First-principles data

- AgSc5Te8 in F-43m: r2SCAN+rVV10 S_vib at 50 K 101 J/(mol K), S_vib at 100 K 245 J/(mol K), S_vib at 200 K 448 J/(mol K), S_vib at 298 K 580 J/(mol K), S_vib at 600 K 819 J/(mol K), S_vib at 1000 K 995 J/(mol K)
- HgZnS2 in Pna21: r2SCAN S_vib at 50 K 28.4 J/(mol K), S_vib at 100 K 60.4 J/(mol K), S_vib at 200 K 110.8 J/(mol K), S_vib at 298 K 146.0 J/(mol K), S_vib at 600 K 212.8 J/(mol K), S_vib at 1000 K 263.2 J/(mol K)
- Nb2O3 in C2/c: r2SCAN S_vib at 50 K 2.5 J/(mol K), S_vib at 100 K 14.0 J/(mol K), S_vib at 200 K 48.5 J/(mol K), S_vib at 298 K 82.0 J/(mol K), S_vib at 600 K 157.0 J/(mol K), S_vib at 1000 K 217.5 J/(mol K)
- ErOF in R-3m: r2SCAN S_vib at 50 K 4.5 J/(mol K), S_vib at 100 K 17.4 J/(mol K), S_vib at 200 K 45.0 J/(mol K), S_vib at 298 K 67.5 J/(mol K), S_vib at 600 K 114.6 J/(mol K), S_vib at 1000 K 151.5 J/(mol K)
- La2MoO6 in I41/acd: r2SCAN S_vib at 50 K 18.0 J/(mol K), S_vib at 100 K 59.4 J/(mol K), S_vib at 200 K 140.4 J/(mol K), S_vib at 298 K 206.1 J/(mol K), S_vib at 600 K 342.0 J/(mol K), S_vib at 1000 K 451.8 J/(mol K)
- Sc2(CN2)3 in R-3c: r2SCAN S_vib at 50 K 9 J/(mol K), S_vib at 100 K 38 J/(mol K), S_vib at 200 K 110 J/(mol K), S_vib at 298 K 173 J/(mol K), S_vib at 600 K 312 J/(mol K), S_vib at 1000 K 433 J/(mol K)
- alumotantite (AlTaO4): r2SCAN S_vib at 50 K 3.6 J/(mol K), S_vib at 100 K 15.6 J/(mol K), S_vib at 200 K 51.0 J/(mol K), S_vib at 298 K 87.0 J/(mol K), S_vib at 600 K 172.2 J/(mol K), S_vib at 1000 K 243.6 J/(mol K)
- akimotoite (MgSiO3): r2SCAN S_vib at 50 K 0.5 J/(mol K), S_vib at 100 K 5.5 J/(mol K), S_vib at 200 K 27.5 J/(mol K), S_vib at 298 K 53.5 J/(mol K), S_vib at 600 K 120.5 J/(mol K), S_vib at 1000 K 179.0 J/(mol K) [experiment: standard entropy 53.7 J/(mol K) (298.15 K, thermal relaxation calorimetry)]